r2SCAN+U+rVV10 shifted to the HSE06 gap gives Cs2RbTiCl6 [C2/m] a long-wavelength index of refraction of 1.68, an ε∞ of 2.82, an index of refraction at 589 nm of 1.71, an optical birefringence (λ → ∞) of 0.009, a birefringence (λ = 589 nm) of 0.011 and a photon energy at which the direct absorption coefficient reaches 1 μm⁻¹ of 4.80 eV.
r2SCAN+rVV10 predicts that Sn-119 Mossbauer data on C6H6Au2N4Sn [C2/c] has a Sn isomer shift relative to CaSnO3 or SnO2 of 1.48 mm/s, a ΔEQ(Sn) of 5.07 mm/s, a Sn-site Vzz of -61.1 ×10²¹ V/m² and a tin electric field gradient (EFG) asymmetry parameter of 0.03.
r²SCAN gives AlGa2Ti [I-4m2] a formation enthalpy of -0.44 eV per atom.
r2SCAN+SOC gives electrons in Zn4Se3S [P-43m] a Seebeck coefficient α for a doping density of 1e+18/cm³ at 600 K of -339 μV/K, a Seebeck coefficient α for a doping density of 1e+19/cm³ at 600 K of -158 μV/K and a Seebeck coefficient α for a doping density of 1e+20/cm³ at 600 K of -48 μV/K.
As measured, GaAs (zincblende, F-43m) has a band gap of 1.42 eV (297 K, earlier measurement quoted from literature). HISS gives SC16 GaAs a calculated energy band gap of 0.34 eV.
HSE gives Li4BaAs2 [R-3m] a calculated energy band gap of 1.24 eV.
r²SCAN predicts that Sc6PdIn5 [Cmmm] has a maximum spin moment within an atomic sphere of 0.26 μ_B.
r²SCAN gives ZrPtSb [Pnma] an absorption cross section per unit volume of a small sphere in water from 400 to 700 nm of 13 μm²/μm³ and an absorption cross section per unit volume of a small sphere in water from 700 to 1350 nm of 4.9 μm²/μm³.